Simulation summary

Ge1 O4 Ti1 (I4̄m2), -1% (001) biaxial strain
functional: SCAN+rVV10
calculated smallest direct gap: 3.140 eV

Au2 Ge1 Hg1 S2 Te2 (C2)
functional: HSE
calculated smallest direct gap: 1.940 eV
hole mass (harmonic mean over directions): 0.507 m_e

Mg2 O4 Si1 (P3̄m1), +1.5% (0001) biaxial strain
functional: LAK
calculated smallest direct gap: 5.612 eV
measured: unstrained Mg2 O4 Si1 (forsterite, Pnma): band gap = 8.8 eV (298 K, approximate value)

chalcopyrite BeCN₂ (I4̄2d)
functional: HSE
calculated smallest direct gap: 5.181 eV

B1 YN
functional: optB88-vdW
calculated smallest direct gap: 0.639 eV
measured: smallest direct gap = 1.45 eV (powder, optical absorption edge)

CdPbF6 (R-3)
functional: DD-RSH-CAM
calculated smallest direct gap: 7.648 eV

C₁₆H₄F₆P₂Se₂ (P1̄)
functional: HSE06+D3
calculated smallest direct gap: 2.282 eV
hole mass (harmonic mean over directions): 2.409 m_e

AgFeSe2 (I-42d), on the lattice of AgFeS2
functional: HSE
calculated smallest direct gap: 1.653 eV
largest spin moment on one atom: 3.637 μB

Ag1 O2 Rb5 Te1 (P4/mmm)
functional: evGW@r2SCAN
calculated smallest direct gap: 3.307 eV

InAl3N4 (Pm), +2% biaxial strain in the (010) plane, other dimensions held
functional: optB88-vdW
calculated smallest direct gap: 1.907 eV

Cd3ZnSe3Te (Pm), -0.8% biaxial strain in the (010) plane
functional: GGA-PBEsol
calculated smallest direct gap: 0.668 eV

MgCd2Zn2S5 (Cm), (010) surface, 7.9 Å film
functional: HISS+SOC
calculated smallest direct gap: 3.768 eV

FeAs2 (Pnnm)
functional: TM
calculated smallest direct gap: 0.608 eV

In3AlP2Sb2 (Cm)
functional: rSCAN
calculated smallest direct gap: 0.357 eV

SrBi₂HfO₆ (strontium bismuth hafnium oxide) (R3), external pressure of 9 GPa
functional: HSE12
calculated smallest direct gap: 4.569 eV

NaMg₂AlSe₄ (sodium magnesium aluminum selenide) (I4̄2m), (100) face, thickness t = 9.4 Å
functional: SOGGA
calculated smallest direct gap: 1.671 eV

InGa3P2As2 (P3m1), at 2 GPa
functional: RS-DDH
calculated smallest direct gap: 1.330 eV

B1 Hg2 Li1 Se4 (I4̄), -1.5% (001) biaxial strain
functional: PBE0
calculated smallest direct gap: 2.367 eV
energy relative to the unstrained cell: 2.492 meV/atom
mean in-plane stress, positive in tension: -1.185 GPa

C6H8Cl2N2Pd (P2/c), +2% biaxial strain in the (010) plane
functional: r2SCAN+rVV10
calculated smallest direct gap: 1.733 eV

Ga₂AlN₃ (gallium aluminum nitride) (I4̄m2), external pressure of 7.5 GPa
functional: evGW@r2SCAN
calculated smallest direct gap: 4.723 eV
measured: Ga2AlN3 (alloy, P63mc): band gap = 4.09 eV (film, photoluminescence peak)

CaWO₄ (calcium tungsten oxide) (P2/c)
functional: DD-RSH-CAM
calculated smallest direct gap: 6.362 eV

Ge1 Na1 P1 (P6₃mc)
functional: r2SCAN+D3(BJ)
calculated smallest direct gap: 1.651 eV

MgBe2ZnSe4 (P-42m)
functional: EV93
calculated smallest direct gap: 3.070 eV

HgS (mercury sulfide) (P4₂/mnm), (110) face, thickness t = 12.7 Å
functional: LDA
calculated smallest direct gap: 0.440 eV
measured: bulk HgS (α, P3121): band gap = 2.03 eV (direct)

AgLi₂IrH₆ (silver lithium iridium hydride) (P3̄m1), +1% (0001) biaxial strain
functional: HSEsol
calculated smallest direct gap: 3.719 eV

CdHgZn₆Te₈ (cadmium mercury zinc telluride) (Cm), -3% [010] uniaxial strain
functional: HSE
calculated smallest direct gap: 1.401 eV

S5 Se1 Sn3 (P31m), -0.75% (0001) biaxial strain
functional: HSE06+D3(BJ)
calculated smallest direct gap: 2.359 eV
energy relative to the unstrained cell: 1.313 meV/atom
mean in-plane stress, positive in tension: -1.273 GPa

Al3 N1 P2 (Imm2), external pressure of 20 GPa
functional: B1WC
calculated smallest direct gap: 0.641 eV

As2 B4 P1 Sb1 (Pmm2)
functional: GGA-PBEsol
calculated smallest direct gap: 0.560 eV

TaNbV₂O₁₀ (tantalum niobium vanadium oxide) (Amm2)
functional: DD-PBE0+SOC
calculated smallest direct gap: 3.397 eV

Mg4Hg3S6Se (R3m)
functional: HSE
calculated smallest direct gap: 1.553 eV

Pb3SnS4 (C2/m), -1.5% biaxial strain in the (001) plane
functional: HSE03
remark: doubtful: the gap is so narrow that the bands may be crossed or inverted
calculated smallest direct gap: 0.287 eV